optB88-vdW predicts that SrCaAg2 (P4/mmm) has a volume per atom of 26.3 A^3/atom.

r2SCAN+rVV10 gives K3InCl6 (P21/c) a volume per atom of 27.6 A^3/atom. As measured, it has a volume of 27.65 Å³/atom (295 K, diffraction).

DFT-LDA predicts that InAlGa₂P₄ (#8) has a volume per atom of 21.3 A^3/atom.

r2SCAN meta-GGA gives PtPdNi₄ (#216) a volume per atom of 12.1 A^3/atom.